When GdLiO2 (#62) is calculated with DFT-r2SCAN, the bulk modulus B_0 is 119 GPa.

When Au3NaO4 (#223) is calculated with DFT-r2SCAN, the bulk modulus B_0 is 161 GPa.

We ran DFT-r2SCAN on TiCoN (#129) and found that its bulk modulus B_0 is 245 GPa.

We ran DFT-r2SCAN on Nb5Mn4Fe (P4/mmm) and found that its bulk modulus B_0 is 219 GPa.

When WHfSi (#69) is calculated with DFT-PBEsol, the bulk modulus B_0 is 210 GPa.

We ran DFT-r2SCAN on SnZn3Rh4 (#229) and found that its bulk modulus B_0 is 195 GPa.

When CuMn2Sr2As2O2 (#119) is calculated with DFT-r2SCAN, the bulk modulus B_0 is 79 GPa.

When AlZn11Sc (#12) is calculated with DFT-r2SCAN, the bulk modulus B_0 is 96 GPa.

We ran DFT-r2SCAN on AlPO4 (Pnma) and found that its bulk modulus B_0 is 132 GPa. As measured, AlPO4 (α-quartz type, P3121) has a bulk modulus of 29.3 GPa (298 K, adiabatic, Hill average from single-crystal constants, ultrasonic pulse).

We ran DFT-r2SCAN on Li2Pd2Se (Pn-3m) and found that its bulk modulus B_0 is 63 GPa.

We ran DFT-r2SCAN on ordered TaNiGe0.5Si0.5 (#26) and found that its bulk modulus B_0 is 227 GPa.

When SnTlYI6 (#149) is calculated with DFT-PBEsol, the bulk modulus B_0 is 14 GPa.

We ran MACE-MPA-0 (machine-learned potential) on AlSc3O (#47) and found that its bulk modulus B_0 is 88 GPa.

We ran DFT-r2SCAN on AlMg11Sr (#12) and found that its bulk modulus B_0 is 38 GPa.

When Sn4Cu (#68) is calculated with PET-MAD-S 1.6 (machine-learned potential) (remark: doubtful), the bulk modulus B_0 is 58 GPa.

When PtNi2Te6 (#12) is calculated with r2SCAN+rVV10, the bulk modulus B_0 is 56 GPa.

When Sn2Ge2Pb3 (#160) is calculated with PET-OMAD-S (machine-learned potential), the bulk modulus B_0 is 38 GPa.

When Ge3Se2S (#156) is calculated with r2SCAN+rVV10, the bulk modulus B_0 is 40 GPa.

We ran PBE0 on ScF3 (Pm-3m) and found that its bulk modulus B_0 is 98 GPa. Experiment gives it a bulk modulus of 61 GPa (290 K, neutron powder diffraction).

When Zr2TiPt9 (P4/mmm) is calculated with DFT-r2SCAN, the bulk modulus B_0 is 247 GPa.

We ran r2SCAN+rVV10 on Ca5In2Sb6 (Pbam) and found that its bulk modulus B_0 is 41 GPa. Experimentally, it has a bulk modulus of 38.2 GPa (speed of sound).

When HgAl2O7B2 (#155) is calculated with DFT-r2SCAN, the bulk modulus B_0 is 118 GPa.

When ordered In0.25Al0.25Ga0.5Sb (#38) is calculated with PET-OMAD-S (machine-learned potential), the bulk modulus B_0 is 48 GPa.

When CrAgLiO4 (#82) is calculated with DFT-PBEsol, the bulk modulus B_0 is 45 GPa.

When InAgCuMg (#216) is calculated with DFT-r2SCAN, the bulk modulus B_0 is 86 GPa.

We ran r2SCAN+D4, Reuss's bound, as under hydrostatic pressure on PbAlO(BO3) (Pnma) and found that its bulk modulus B_0 is 81 GPa.

We ran DFT-r2SCAN on Ni7Er3B2 (#194) and found that its bulk modulus B_0 is 156 GPa.

We ran r2SCAN+rVV10 on La4SbSeS2 (#10) and found that its bulk modulus B_0 is 75 GPa.

We ran DFT-r2SCAN on Ga5NiCo4 (#83) and found that its bulk modulus B_0 is 178 GPa.

When Ca2Ga2SiO6(OH)2 (I-42m) is calculated with DFT-r2SCAN, the bulk modulus B_0 is 96 GPa.

When Sc2LiO3 (#65) is calculated with r2SCAN+rVV10, the bulk modulus B_0 is 179 GPa.

When ThB12H12 (Cc) is calculated with DFT-r2SCAN, the bulk modulus B_0 is 14 GPa.